Calculated properties

ordered Mg0.2Cd0.4Hg0.4Te [C2/m, no. 12] (external pressure of 2 GPa) was studied in r2SCAN, where its lattice parameter along the a axis equals 14.09 Å, its b equals 4.203 Å, its c equals 10.38 Å, its ρ equals 7.891 g/cm³, its ⟨d_NN⟩ equals 2.954 Å and its minimum first-shell coordination distance d_min of Cd equals 2.973 Å. A Tl-on-Ga substitution (next to 2 Ga, 6 Zn and 4 Zr) in Ga3Zn3Zr2 [Pmmm, no. 47] (on 1 of 12 sublattice sites) was studied in r2SCAN, where its lattice parameter along the a axis equals 4.026 Å, its b equals 4.069 Å, its c equals 8.160 Å, its mean dopant-site bond length (CN = 12) equals 2.940 Å and its ΔV_atom/V_atom equals 1.725 %. LaScRu [P4/nmm] was studied in r2SCAN, where its lattice parameter along the a axis equals 4.677 Å, its c equals 6.423 Å, its ρ equals 6.735 g/cm³ and its ⟨d_NN⟩ equals 2.549 Å. Within r2SCAN, ZnMoNb2 [P4/mmm, no. 123] is found to have a lattice parameter along the a axis of 3.282 Å, a c of 6.091 Å, a ρ of 8.787 g/cm³ and a ⟨d_NN⟩ of 2.771 Å. ZrMnCu2Se4 [Fmm2, no. 42] was studied in PBEsol, where its lattice parameter along the a axis equals 8.019 Å, its b equals 8.034 Å, its c equals 11.26 Å, its ρ equals 5.396 g/cm³ and its ⟨d_NN⟩ equals 2.424 Å. Within r2SCAN, Ti2ZrRuN4 [P-6m2] (at 6 GPa) is found to have a lattice parameter along the a axis of 2.957 Å, a c of 10.83 Å, a ρ of 6.966 g/cm³, a ⟨d_NN⟩ of 2.129 Å, a minimum first-shell coordination distance d_min of Ru of 2.263 Å and a maximum distance from Ru to its first-shell neighbors of 2.263 Å. Within r2SCAN, an Ag-on-Te substitution in paratellurite (TeO2) (on 1 of 16 sublattice sites) is found to have a lattice parameter along the a axis of 4.856 Å, a c of 7.589 Å, a mean dopant-site bond length (CN = 4) of 2.100 Å and a ΔV_atom/V_atom of -1.027 %. PbPdF6 [R-3, no. 148] was studied in r2SCAN (remark: doubtful: two programs disagree under PBEsol), where its lattice parameter along the a axis equals 5.309 Å. Within BEEF-vdW, MnBaF4 [Cmc21, no. 36] is found to have a lattice parameter along the a axis of 4.310 Å, a b of 15.558 Å and a c of 6.109 Å. As measured, it has a = 4.22, b = 15.1, c = 6 Å (255 K, diffraction, on the paper's own axes). CrF3 [R-3c, no. 167] was studied in r2SCAN+U, where its lattice parameter along the a axis equals 4.916 Å and its c equals 13.296 Å. Experimentally, it has a = 4.989, c = 13.219 Å (VF3 type). Within r2SCAN, ZnAgSc2 [Pmma, no. 51] is found to have a lattice parameter along the a axis of 4.783 Å, a b of 3.358 Å, a c of 9.590 Å, a ρ of 5.674 g/cm³, a ⟨d_NN⟩ of 2.889 Å and a minimum first-shell coordination distance d_min of Zn of 2.858 Å. ZnNi2V [P4/mmm, no. 123] was studied in r2SCAN, where its lattice parameter along the a axis equals 2.565 Å and its c equals 7.040 Å. Within r2SCAN, 1T-VCl2 is found to have a lattice parameter along the a axis of 3.576 Å and a c of 6.089 Å. When VCl2 (P-3m1) is measured, a = 3.6 Å. Ga5Gd3O12 garnet was studied in AM05, where its lattice parameter along the a axis equals 12.372 Å. As measured, it has a = 12.376 Å (garnet, high-purity stoichiometric). Within r2SCAN, Zn3SSeTe [Imm2, no. 44] is found to have a lattice parameter along the a axis of 4.060 Å, a b of 4.061 Å and a c of 17.07 Å. A Sb-on-P substitution (next to 1 Al and 3 Ga) in ordered Ga0.75Al0.25P [I212121, no. 24] (on 1 of 16 sublattice sites) was studied in r2SCAN, where its lattice parameter along the a axis equals 5.504 Å, its b equals 5.505 Å, its c equals 21.97 Å, its mean dopant-site bond length (CN = 4) equals 2.557 Å and its ΔV_atom/V_atom equals 2.294 %.